ScH2 (Fm-3m, Z = 4, diffraction) | experimental | unit-cell volume 109.4 Å³
Ba2NiAg2(SeO)2 (I4/mmm, 18 atoms per cell, 5 K, powder neutron diffraction) | experimental | unit-cell volume 352.4 Å³
CrVO4 (orthorhombic CrVO4-type (phase III), Cmcm, 24 atoms per cell, 300 K, powder XRD) | experimental | unit-cell volume 273.2 Å³
NbP2O7 (Pa-3, Z = 4, diffraction) | experimental | unit-cell volume 528.1 Å³
Li6VCl8 (Fm-3m, Z = 4, diffraction) | experimental | unit-cell volume 1091 Å³
GdFe3 (PuNi3 type, R-3m, hexagonal axes, Z = 9, X-ray diffraction) | experimental | unit-cell volume 570.9 Å³
BiI3 (rhombohedral layered, R-3, hexagonal axes, 24 atoms per cell, 300 K, hexagonal setting, synchrotron powder XRD) | experimental | unit-cell volume 1017 Å³
CdCO3 (G0_1 type, R-3c, hexagonal axes, 30 atoms per cell) | experimental | unit-cell volume 347.9 Å³
Ba2P7Cl (P21/m, 20 atoms per cell, diffraction) | experimental | unit-cell volume 505.3 Å³
KAu2 (P63/mmc, 12 atoms per cell, diffraction) | experimental | unit-cell volume 268.1 Å³
Nb3Sn (Cr3Si type (cP8), Pm-3n, 8 atoms per cell, Nb-rich side) | experimental | unit-cell volume 147.2 Å³
Gd (cph, P63/mmc, 2 atoms per cell) | experimental | unit-cell volume 65.96 Å³
CaAl2 (Fd-3m, Z = 8, diffraction) | experimental | unit-cell volume 515.8 Å³
CuRhO2 (R-3m, hexagonal axes, Z = 3, powder X-ray diffraction at room temperature) | experimental | unit-cell volume 140.6 Å³
MoS2 (2H, P63/mmc, Z = 2) | experimental | unit-cell volume 105.7 Å³
RePOCl8 (Pnma, 44 atoms per cell, diffraction) | experimental | unit-cell volume 1130 Å³